First-principles data

r2SCAN gives tetragonal Ga₈ZnY₂ in P4/mmm, #123 a N_4d(EF) of Y in states/(eV·Y atom) of 0.40, a N_3d(EF) of Zn in states/(eV·Zn atom) of 0.022, a N_4s(EF) of Ga in states/(eV·Ga atom) of 0.081 and a N_4p(EF) of Ga in states/(eV·Ga atom) of 0.25. r2SCAN+rVV10 with HSE06 band edges gives a film of cubic VH₂(111) on 6H SiC(10-10) (remark: this method failed a lab check: a barrier's change between two metals on one substrate) an n-type barrier height of 1.24 eV and a p-type barrier height of 1.68 eV. r2SCAN predicts that orthorhombic Gd₂CsF₇ in Cmmm, #65 has a Gd–F nearest-neighbor distance of 2.24 Å and a Cs–F nearest-neighbor distance of 3.13 Å. HSE06 gives tetragonal Pd₄Sr₂Sb₃As in P-4m2, #115 a calculated band-gap energy of 0.0 eV. r2SCAN predicts that LaMnCo2 in R-3m has an energy width ΔE of the hyperbolic window of 0.00 eV and an average interband contribution to Im(ε) in the 800–2500 nm range of 32. N12 gives Nb4Ru3PtSi8 in I-42m an electronic DOS in a window of about ±0.4 eV centered on the Fermi energy of 0.616 states/eV per atom. r2SCAN gives monoclinic LiSbS₂ in C2/c, #15 (remark: without LO-TO splitting) a highest Γ-point phonon frequency of 299 cm⁻¹. r2SCAN + SOC gives CrVI6 in C2/c a spin magnetisation of 0.21 T. r2SCAN gives tetragonal InHfRh₂ in I4/mmm, #139 an average interband contribution to Im(ε) in the 800–2500 nm range of 16. r2SCAN gives monoclinic Li₂SeO₄·H₂O in P2₁, #4 an E_above_hull of 6 meV per atom, a cohesion energy of 3.86 eV atom⁻¹ and a density of 2.59 g/cc. In the lab, Li2SeO4·H2O (P21) shows a density of 2.56 g/cm³ (monoclinic). r2SCAN + SOC gives hexagonal In₃CrLa₃Ge₂ in P-62m, #189 an orbital moment μL of La for spins parallel to the a axis of 0.001 μB and an orbital moment μL of Cr for spins parallel to the a axis of -0.033 μB. r2SCAN gives tetragonal Ga₂CuRh₄V in P4/mmm, #123 a principal EFG component Vzz at the V site of -6.75 ×10²¹ V/m², an EFG asymmetry (V) of 0.00, a V quadrupolar coupling magnitude of 8.49 MHz, a highest V NQR frequency of 1.82 MHz, a principal EFG component Vzz at the Rh site of 4.72 ×10²¹ V/m² and an EFG asymmetry (Rh) of 0.73. r2SCAN gives tetragonal Cu₃LaSi in I4mm, #107 a mean net atomic charge of La from Bader analysis of 1.55 e, a mean net atomic charge of Cu from Bader analysis of -0.38 e and a mean net atomic charge of Si from Bader analysis of -0.43 e. r2SCAN+rVV10 gives monoclinic Cu₂BiSe₃ in Cc, #9 a plasma energy of 2.41 eV, a root mean square (RMS) electron velocity on the Fermi surface of 2.83 ×10⁵ m/s, a resistivity–mean free path product (ρλ) of 26.2 ×10⁻¹⁶ Ω m², a smallest principal plasma frequency of 2.29 eV, a largest principal value of ωp of 2.64 eV and a resistivity × MFP along the best axis of 23.3 ×10⁻¹⁶ Ω m². r2SCAN+U gives a neutral fluorine vacancy defect in monoclinic Cr₂F₅ in C2/c, #15 (8f site at (0.13, 0.22, 0.68), F-rich conditions) a change in net magnetic moment of 1 μB. r2SCAN+rVV10 predicts that monoclinic NbSbO₅ in C2/c, #15 has a net magnetization of 0.0 Bohr magnetons per atom. r2SCAN+U gives monoclinic Rb₂Cr(SO₄)₂·6H₂O in P2₁/c, #14 a mean atomic volume of 11 Å³/atom. When it is measured, the volume is 11.29 Å³/atom (293 K, diffraction). MACE-MPA-0 (machine-learned potential) predicts that triclinic Zn₄SiGe₃O₁₂ in P-1, #2 has a mean atomic volume of 9 Å³/atom. r2SCAN+rVV10 gives RhSeF in P3m1 (at 600 K) a median vg of heat-carrying phonons along the direction of lowest κ of 1.2 km/s and a median lifetime of phonons carrying heat along the worst-conducting direction of 16 ps. PBEsol gives a barium-on-potassium substitution in rhombohedral KIO₃ in R3c, #161 (site fraction 1/8) a lattice parameter along the a axis of 6.157 Å, an average nearest-neighbor distance at the 6-coordinate dopant site of 2.826 Å and a relative change in volume per atom of -1.556 %. r2SCAN gives orthorhombic ZnBaOSe in Cmcm, #63 an E_form of -2.0 eV atom⁻¹. BEEF-vdW gives orthorhombic SnCuMn in Pnma, #62 an electronic DOS in a window of about ±0.4 eV centered on the Fermi energy of 0.593 states/eV per atom, a spin polarisation near the Fermi level of -51.63 % and a largest single-site spin moment (m_max) of 3.409 μB. HSE06 predicts that triclinic GeSi₁₅ in P1, #1 has a calculated band-gap energy of 1.1 eV. r2SCAN gives monoclinic TlKGeO₄ in P2₁/m, #11 a Ge–O nearest-neighbor distance of 1.74 Å, a Tl–O nearest-neighbor distance of 2.24 Å and a K–O nearest-neighbor distance of 2.58 Å. r2SCAN gives the tetragonal IrCaSi₃(101) surface in I4mm, #107 (terminated by a half layer of Ca, with Si beneath) an average surface energy of 1.25 J/m^2 and a mean tensile surface stress averaged over in-plane directions of 1.4 N/m. r2SCAN+rVV10 predicts that amorphous Bi₂₂.₅Pb₁₁.₉Al₈.₁O₅₇.₆ (remark: a learned potential made the glass) has an amorphous limit of thermal conductivity (Cahill–Pohl) at 300 K of 0.44 W/m-K, a Cahill–Pohl κ_min in the high-temperature limit of 0.45 W/m-K, a longitudinal elastic wave speed of 2.68 km/s and a shear wave velocity of 1.44 km/s. r2SCAN predicts that hexagonal Ir₃NbY₂ in P6₃/mmc, #194 has an interband ε2 at 0.5 eV of 77, an interband ε2 at 0.75 eV of 30, an interband ε2 at 1 eV of 22, an interband ε2 at 1.25 eV of 24, an interband ε2 at 1.5 eV of 24 and an interband ε2 at 2 eV of 22. r2SCAN gives monoclinic Ag₃GeP₇ in P2₁/m, #11 a maximum phonon frequency of 478 cm⁻¹, a ⟨ωph⟩ of 236 cm⁻¹, a Debye temperature θD from the average phonon frequency of 454 K, a maximum phonon gap width Δω_max of 34 cm⁻¹, a ZPE of 44.0 meV per atom and a specific heat capacity at constant volume cV (T = 298 K) of 0.391 kJ/(kg K). r2SCAN+rVV10 gives rhombohedral Cd₅Te₄S in R3m, #160 a stiffness matrix element C11 of 67.2 GPa, a stiffness matrix element C12 of 35.0 GPa, a stiffness matrix element C13 of 31.9 GPa, a stiffness matrix element C33 of 73.4 GPa, a stiffness matrix element C44 of 11.7 GPa and a stiffness matrix element C14 of -5.7 GPa. r2SCAN gives rhombohedral Fe₅NiO₈ in R-3m, #166 an on-site magnetic moment m_Ni of 1.57 μB. HSE06 predicts that triclinic Mn₈Sr₁₆O₂₉ in P1, #1 has a calculated minimum direct band gap of 2.69 eV. r2SCAN predicts that rhombohedral InAgLi₂Cl₆ in R3, #146 has a Li–Cl nearest-neighbor distance of 2.51 Å, an In–Cl nearest-neighbor distance of 2.52 Å and an Ag–Cl nearest-neighbor distance of 2.62 Å.